Compound; Symmetry; Functional; Estimated photon energy of 5d → 4f emission from trivalent cerium [eV]
orthorhombic LaYO3; Pnma, No. 62; an estimate of Ce³⁺'s light (PBEsol ΔSCF and a learned potential's force constants, scaled to measurement); 3.45
kukharenkoite-(La) (Ba2La(CO3)3F); -; an estimate of Ce³⁺'s light (r2SCAN+U ΔSCF and a learned potential's force constants, scaled to measurement); 4.18
α-CaSiN2; -; an estimate of Ce³⁺'s light (PBEsol ΔSCF and a learned potential's force constants, scaled to measurement); 1.96
LuAlO3; Ia-3, No. 206; an estimate of Ce³⁺'s light (r2SCAN+U ΔSCF and a learned potential's force constants, scaled to measurement); 2.45
elpasolite Rb2NaYF6; -; an estimate of Ce³⁺'s light (r2SCAN+U ΔSCF and a learned potential's force constants, scaled to measurement); 3.79
Na3LaH2O2; I4/mmm, No. 139; an estimate of Ce³⁺'s light (PBEsol ΔSCF and a learned potential's force constants, scaled to measurement); 2.07